compound & symmetry & system & functional & remark & result & experimental value \\
\hline
orthorhombic Fr$_2$MnS$_4$Ti & No. 70 & - & r2SCAN+rVV10 & - & E_above_hull 1 meV/atom; theoretical density 4.40 g/cm^3; DFT+SOC formation energy -1.486 eV atom⁻¹ & - \\
tetragonal Br$_5$Cs$_2$FTc & No. 107 & - & r2SCAN+rVV10 shifted to the HSE06 gap & - & absorption threshold for vertical transitions at α = 1 μm⁻¹ 3.11 eV; calculated optical absorption onset relative to E$_g$ 0.21 eV; absorption threshold for vertical transitions at α = 10 μm⁻¹ 3.16 eV; coefficient of direct absorption for 589 nm light 0.00 per μm; ideal solar cell efficiency η (thickness L = 0.5 μm, direct absorption) 3.3 % & - \\
MnPd2Pt8 & C2/m & - & r2SCAN & - & elastic constant C$_{11}$ 325 GPa; elastic constant C$_{12}$ 209 GPa; elastic constant C$_{13}$ 173 GPa; elastic constant C$_{22}$ 311 GPa; elastic constant C$_{23}$ 204 GPa; elastic constant C$_{33}$ 329 GPa & - \\
tetragonal BeHg$_3$S$_4$ & No. 121 & -0.5% isotropic strain within the (001) plane & r2SCAN+D3(BJ)-ATM & - & mean atomic volume 22.1 Å^3/atom & - \\
VSi2O6 & C2/c & - & r2SCAN+U & the magnetic order is undecided & net spin moment 0.11 μB/atom & - \\
tetragonal WO3 & P4/ncc & - & r2SCAN+U & without LO-TO splitting & maximum zone-center phonon frequency (no LO-TO splitting) 1079 cm⁻¹ & - \\
triclinic C$_9$H$_{11}$NOS & No. 2 & - & r2SCAN+rVV10 & - & E_above_hull 218 meV/atom; cohesive energy 4.68 eV atom⁻¹; theoretical density 1.41 g/cm^3 & - \\
Mg3Rh2Pd & Cmmm & - & r2SCAN & metallic, and in good metals electrons carry most of the heat & bulk modulus divided by modulus of rigidity 1.98; speed of sound (longitudinal) 5.33 km s⁻¹; transverse wave speed c$_T$ 2.93 km s⁻¹; Debye sound velocity v$_D$ 3.27 km s⁻¹; θ$_{Debye}$ 395 K; minimum phonon thermal conductivity 1.0 W m-1 K-1 & - \\
ordered GeS$_{0.2}$Se$_{0.2}$Te$_{0.6}$ & Cm & +1% (001) biaxial strain & PBEsol & without LO-TO splitting & maximum zone-center phonon frequency (no LO-TO splitting) 235 cm⁻¹ & - \\
cubic InYb & No. 221 & $\mathrm{He_{i}}^{0}$, 32-atom host supercell, chemical potentials taken from the elemental phases & MACE-MPA-0 (machine-learned potential) & - & formation energy 0.27 eV & - \\
rhombohedral As$_2$Ga$_4$NP & No. 160 & - & r2SCAN & without LO-TO splitting & maximum zone-center phonon frequency (no LO-TO splitting) 584 cm⁻¹ & - \\
tetragonal H$_4$IP & No. 129 & $\mathrm{Sn_{P}}$, on 1 of 8 sublattice sites & SCAN+rVV10 & doubtful: it includes the strain energy of another functional's geometry & ΔE$_{sub}$ 3.49 eV & - \\
ε-bismuth trioxide & No. 56 & $\mathrm{H_{i}}$ & HSE06 & - & (-/+) thermodynamic transition level above the valence band edge 2.88 eV; (-/+) thermodynamic transition level below the conduction band edge 0.39 eV & - \\
orthorhombic P$_{14}$SnZn & No. 62 & - & r2SCAN with HSE06 band edges & - & p-type pinning level above the valence band edge 0.22 eV; n-type Fermi-level limit below the conduction band edge 0.43 eV & - \\
rhombohedral HfSc$_3$Se$_8$Tl$_3$ & No. 166 & - & r2SCAN+rVV10 & - & EFG tensor eigenvalue V$_{zz}$ for Hf -1.48 ×10²¹ V/m²; Hf-site field-gradient asymmetry parameter 0.00; Hf quadrupolar coupling magnitude 120 MHz; highest NQR transition frequency for Hf 25.8 MHz & - \\
Ca2AuCu & Fm-3m & - & AM05 & - & DOS near E$_F$ (about ±0.2 eV) 0.721 states/eV per atom; mean magnitude of the group velocity on the Fermi surface 6.108 10⁵ m/s; shear modulus (VRH average) 21.85 GPa; Young's modulus (Voigt–Reuss–Hill average) 56.81 GPa; elastic constant C$_{11}$ 69.92 GPa; elastic constant C$_{12}$ 36.08 GPa & - \\
Fm-3m Pt(110) on Im-3m W(110) & - & - & r2SCAN+rVV10 & - & work of separation 5.53 J m⁻²; closest atomic contact across the interface 2.56 Å; contact potential difference Φ(Pt) − Φ(W) 0.510 eV & - \\
tetragonal In$_5$PSb$_4$ & No. 82 & under 3 GPa & PET-OMAD-S (machine-learned potential) & - & mean atomic volume 30.6 Å^3/atom & - \\
ε-titanium(II) oxide & - & - & SevenNet-l3i5 (machine-learned potential) & - & mean atomic volume 10.5 Å^3/atom & TiO (Fm-3m): volume 9.89 Å³/atom (diffraction) \\
MnTa$_2$W & - & (100)-cut slab, t$_{film}$ ≈ 9 Å, surface ∥ parent {110}_cubic & v2-sregTM & - & vacuum work function 4.77 eV & - \\
rhombohedral B$_6$Ba$_6$O$_{18}$SrZr & No. 148 & $\mathrm{Tb_{Sr}}$ & r2SCAN with HSE06 band edges & further charges may be stable & number of unpaired spins in the +1 charge state (4f electrons not counted) 0.00; number of unpaired spins in the 0 charge state (4f electrons not counted) 1 & - \\
CaPtZn & P-62m & - & r2SCAN & - & ΔH$_f$ -0.82 eV atom⁻¹ & - \\
wurtzite indium monoantimonide & No. 186 & - & SCAN & - & mean atomic volume 34.7 Å^3/atom & InSb (F-43m): volume 33.98 Å³/atom (diffraction) \\
rhombohedral GaGeNaO$_4$ & No. 146 & - & r2SCAN & - & net spin moment 0.00 μB/atom & - \\